| Formula | Symmetry | Case | Theory | Remark | Highest-frequency Γ mode without LO–TO splitting [1/cm] | measured |
|---|---|---|---|---|---|---|
| Al2NP | P3m1 | - | PET-OMAD-S (machine-learned potential) | without LO-TO splitting | 665 | - |
| CdNb2O6 (cadmium metaniobate) | P-3 | - | HSE | without LO-TO splitting | 789 | - |
| rock-salt potassium bromide | - | - | GGA-PBEsol | without LO-TO splitting | 115 | KBr (Fm-3m): highest zone-centre phonon = 115 cm⁻¹ (film, far-infrared transmission) |
| niningerite (magnesium monosulfide) | - | at 15 GPa | GGA-PBE | without LO-TO splitting | 328 | MgS (Fm-3m) at ambient pressure: highest zone-centre phonon = 240 cm⁻¹ (infrared spectroscopy) |
| CsKLa2O4 | Pm | - | GGA-PBEsol | without LO-TO splitting | 442 | - |
| Al2BSb3 | I-4m2 | - | GGA-PBEsol | without LO-TO splitting | 502 | - |
| Cd2ZnGe | F-43m | - | r²SCAN | without LO-TO splitting | 105 | - |
| Li2GeO3 (lithium metagermanate) | Pna21 | - | r²SCAN | without LO-TO splitting | 848 | - |
| NaCl (common salt) | - | at 6 GPa | GGA-PBEsol | without LO-TO splitting | 238 | NaCl (Fm-3m): highest zone-centre phonon = 164 cm⁻¹ (film, far-infrared transmission) |
| In2PAs | I-42d | - | DFT-LDA | without LO-TO splitting | 324 | - |
| B2NP | P3m1 | at 4.5 GPa | GGA-PBEsol | without LO-TO splitting | 980 | - |
| NaSnAs | P63mc | - | DFT-LDA | without LO-TO splitting | 225 | - |
| Cu3SbTe4 | P-43m | - | GGA-PBEsol | without LO-TO splitting | 168 | - |
| L10 iron palladium | P4/mmm | at 2.5 GPa | GGA-PBEsol | without LO-TO splitting | 258 | - |
| RuRhAgCu | F-43m | - | GGA-PBEsol | without LO-TO splitting | 240 | - |
| YBr4O(ClO2) | P-1 | - | r²SCAN+rVV10 | without LO-TO splitting | 909 | - |
| rock-salt tantalum(IV) carbide | - | +1% biaxial strain in the (001) plane, other dimensions held | SevenNet-l3i5 (machine-learned potential) | without LO-TO splitting | 497 | - |
| Be2OsC6N6 | Immm | - | GGA-PBEsol | without LO-TO splitting | 2226 | - |
| Y2LiNaF8 | Cmcm | - | r²SCAN+rVV10 | without LO-TO splitting | 567 | - |
| ordered Mg0.5Cd0.5S | P-4m2 | +2% biaxial strain in the (001) plane | GGA-PBEsol | without LO-TO splitting | 339 | - |
| ZrCu2Li2S4 | C2/m | - | r²SCAN | without LO-TO splitting | 341 | - |
| InTaN2 | P3m1 | - | MACE-MPA-0 (machine-learned potential) | doubtful: it relaxed to a cell whose proportions differ from the given one's by over 8%; without LO-TO splitting | 697 | - |
| Zr2TiC3 | I4/mmm | - | GGA-PBEsol | without LO-TO splitting | 688 | - |
| BeSnS2 | P-4m2 | - | GGA-PBEsol | without LO-TO splitting | 512 | - |
| anatase-type ZrO2 | I41/amd | - | GGA-PBEsol | without LO-TO splitting | 616 | ZrO2 (monoclinic, P21/c): highest zone-centre phonon = 753 cm⁻¹ (powder, Raman spectroscopy) |
| NaN3 | R-3m | - | DFT-LDA | without LO-TO splitting | 2302 | - |
| Ti3CN2 | P-3m1 | - | GGA-PBE | without LO-TO splitting | 642 | - |
| InAs (indium monoarsenide) | P63/mmc | - | PBE+D3(BJ) | without LO-TO splitting | 139 | InAs (zinc blende, F-43m): highest zone-centre phonon = 218.7 cm⁻¹ (300 K, micro-Raman backscattering) |
| Hf2SiO6 | P312 | - | r²SCAN | without LO-TO splitting | 768 | - |
| CrB-type niobium monoboride | - | - | GGA-PBEsol | without LO-TO splitting | 618 | - |
| W2TaTi | P4/mmm | - | GGA-PBE | without LO-TO splitting | 258 | - |
| ordered Mg0.5Hg0.5S | P-4m2 | - | PET-MAD-S 1.6 (machine-learned potential) | without LO-TO splitting | 348 | - |